Simulation summary

## PbIn₄P₄Se in No. 160, at the lattice parameters of CdIn₄P₄Se
PBEsol results
lowest q = 0 optical phonon frequency ν_opt (minus sign if imaginary): -34.83 cm^-1

## FePO4·H2O in C2/c
HSE06 results
calculated min. direct gap: 3.43 eV

## Na2S5 in Pnma, at 300 K
r2SCAN results
κ_L along a: 0.89 W/mK
κ_lat (b axis): 0.81 W/mK
lattice thermal conductivity along the c axis: 0.89 W/mK

## Sc8P3NS4 in R-3m
r2SCAN results
DOS at E_F: 0.35 per eV per atom

## Bi₃AsS₆ in No. 11, free holes
HSE06 + spin-orbit coupling results
S at carrier concentration 1e+19 cm⁻³ and T = 900 K: 504 μV K⁻¹
S at carrier concentration 1e+20 cm⁻³ and T = 900 K: 327 μV K⁻¹
S at carrier concentration 1e+21 cm⁻³ and T = 900 K: 136 μV K⁻¹

## Ni9Cu2Ag in C2/m
r2SCAN results
near-Fermi-level density of states (DOS, window half-width ≈ 0.4 eV): 1.018 states/eV per atom
spin polarization P close to the Fermi level: -70.76 %
maximum zone-centre vibrational frequency of the computational cell: 287.4 cm^-1
maximum local spin moment: 0.822 μB
excess enthalpy over a mechanical mixture of R3̄m Ni₃Cu and R3̄m Ni₃Ag: 6.078 meV per atom

## NdCo₂Ge₂ in No. 139
r2SCAN results
unscreened free-electron (Drude) plasma energy: 3.44 eV
ħω of the lowest plasmon: 16.78 eV
opaque-surface solar absorptance α_sol: 50 %
light transmittance τ_v of a 10 nm layer: 32 %
average interband dielectric loss factor ε″ over the 800–2500 nm band: 24

## RaCe₂VO₅ in No. 71
r²SCAN+U results
Ce 5d PDOS per atom integrated over occupied states: 1.3
mean energy of the filled cerium 5d states measured from the valence band edge: -4.87 eV
Ce 4f PDOS per atom integrated over occupied states: 1.2
mean energy of the filled cerium 4f states measured from the valence band edge: -0.64 eV
V 3d PDOS per atom integrated over occupied states: 3.4
mean energy of the filled vanadium 3d states measured from the valence band edge: -1.55 eV

## Ta₂Ni₂Sn in No. 65, at the lattice parameters of Zr₂Ni₂Sn
r2SCAN results
lowest q = 0 optical phonon frequency ν_opt (minus sign if imaginary): 48.78 cm^-1

## CaZn₂(BO₃)₂ in No. 147
r²SCAN+rVV10 results
Zn quadrupolar coupling constant C_Q (absolute value): 51.5 MHz
maximum zinc nuclear quadrupole resonance (NQR) frequency: 15.5 MHz
main component V_zz of the EFG tensor at B: 2.56 ×10²¹ V/m²
boron electric field gradient (EFG) asymmetry parameter: 0.00
B quadrupolar coupling constant C_Q (absolute value): 2.51 MHz
maximum boron nuclear quadrupole resonance (NQR) frequency: 1.26 MHz

## dimagnesium diborate in No. 2, Ge_B defect, 2i site at (0.16, 0.12, 0.83)
r²SCAN with HSE06 band edges results
remark: further charges may be stable
ZPL for capture of a valence-band hole (initial charge state 0): 3.72 eV
relaxation energy E_rel (hole capture, initial charge 0): 2.03 eV
⟨ħω⟩ (h⁺ capture, initial q = 0): 57 meV
lower limit on the Huang–Rhys factor for hole capture by a center of charge 0: 35.6
emission maximum assuming radiative hole capture by a center of charge 0: 1.69 eV

## Rb4Mg3Hg3Te8 in C2
r²SCAN+rVV10 results
bulk elastic modulus: 20 GPa

## Sr2InBi5 in I4/mmm
r²SCAN+rVV10 results
average Bader charge of Sr: 1.34 e
average Bader charge of In: -0.09 e
average Bader charge of Bi: -0.52 e

## InSb(110)/BiInO₃(100)
r²SCAN+rVV10 with HSE06 band edges results
VBO (film − the substrate): 2.19 eV

## Y₃Mg₄Pt₄ in No. 71
r2SCAN results
4d-projected local density of states at the Fermi level per eV per yttrium atom: 0.77
5d-projected local density of states at the Fermi level per eV per platinum atom: 0.13

## nickel in No. 225
r²SCAN+rVV10 results
V/N: 10.4 Å3/atom
experiment: volume = 10.94 Å³/atom (293 K, diffraction)